Calculated properties

Calculations on ZrV3P2 (I4mm) with r²SCAN (remark: without LO-TO splitting) yield a maximum zone-center phonon frequency (no LO-TO splitting) of 423 cm-1.

With r²SCAN, we obtain for Cr3PdN (P-4m2) a second-order elastic constant C$_{11}$ of 265 GPa, a second-order elastic constant C$_{12}$ of 104 GPa, a second-order elastic constant C$_{13}$ of 79.6 GPa, a second-order elastic constant C$_{33}$ of 275 GPa, a second-order elastic constant C$_{44}$ of 75.1 GPa and a second-order elastic constant C$_{66}$ of 73.9 GPa.

With HSE12s, we obtain for La$_2$Rh$_3$Ni (R$\bar{3}$m) a theoretical band-gap energy of 0.00 eV.

Calculations on orthorhombic Cu2GeSe3 (Imm2) with HSE06 yield a mean atomic volume of 21.9 Å3/atom. Measurements on Cu2GeSe3 (Cc) find a volume of 21.48 Å³/atom (293 K, diffraction).

Calculations on ordered Hf$_{0.5}$Zr$_{0.5}$GeAs (P4mm) with SevenNet-l3i5 (machine-learned potential) yield a minimum optical phonon frequency ω$_{min}$ at the Γ point (imaginary modes negative) of 70.61 cm-1.

Calculations on a Zn$_{Pt}$ center in Pt$_6$Pd$_2$B (Fm$\bar{3}$m) (1 in 24) with PET-MAD-S 1.6 (machine-learned potential) yield a ΔE$_{sub}$ of -0.86 eV.

With r²SCAN, we obtain for ordered Sc$_{0.25}$Al$_{0.75}$N (Cm) (at 600 K) a median mean free path (MFP) of heat-conducting phonons of 43 nm, a median v$_g$ (heat carriers) of 5.0 km s⁻¹ and a median lifetime of heat-carrying phonons of 8.3 ps.

Calculations on GeNb2O6 (Cc) with r²SCAN yield a bulk-to-shear modulus ratio of 1.81, a longitudinal elastic wave velocity (v$_l$) of 6.13 km s⁻¹, a shear wave velocity of 3.46 km s⁻¹, an average elastic wave velocity v$_m$ of 3.84 km s⁻¹, a Debye temperature of 490 K and a κ$_{ph}$,min of 1.3 W/mK.

With r²SCAN, we obtain for Y$_5$Rh$_2$Ag (I4/mcm) a width of the hyperbolic region of 0.00 eV and an interband ε$_2$ averaged over 800–2500 nm of 42.

Calculations on C$_{12}$H$_{16}$O$_2$ (P2$_1$/c) with r2SCAN+rVV10 yield a main component V$_{zz}$ of the EFG tensor at O of -17.2 ×10²¹ V/m², a η of the EFG at O of 0.23, an unsigned quadrupole coupling constant (QCC) of O of 10.7 MHz and a frequency of the uppermost O NQR line of 3.17 MHz.

With r2SCAN + SOC, we obtain for BaAl$_2$P$_2$ (P2$_1$/c) (remark: The undoped crystal's own electrons and holes change the coefficient by 10 μV/K or more up to 10¹⁸ per cm³ at 900 K, and the second set's often at heavier doping and lower temperature too. Those values hang on the gap, and on giving electrons and holes the same relaxation time. r2SCAN usually makes a gap too narrow. HSE06 gives these bands a gap of 1.56 eV) a largest principal value of the undoped σ/τ tensor at 600 K of 6.2e-05 ×10¹⁸ per Ω m s, a largest principal value of the undoped σ/τ tensor at 900 K of 0.0061 ×10¹⁸ per Ω m s, a second-largest principal value of intrinsic σ/τ at 600 K of 4e-05 ×10¹⁸ per Ω m s, a second-largest principal value of intrinsic σ/τ at 900 K of 0.0047 ×10¹⁸ per Ω m s, an undoped electrical conductivity normalised by relaxation time τ (third principal axis, 600 K) of 3e-05 ×10¹⁸ per Ω m s and an undoped electrical conductivity normalised by relaxation time τ (third principal axis, 900 K) of 0.0032 ×10¹⁸ per Ω m s.

With r²SCAN, we obtain for Nb$_3$Ni$_5$Sb$_5$ (C2) an E_above_hull of 0.0 meV atom⁻¹, an E$_{coh}$ per atom of 4.62 eV/atom, a mass per unit volume of 7.71 g/cc and a formation energy with SOC of -0.364 eV/atom.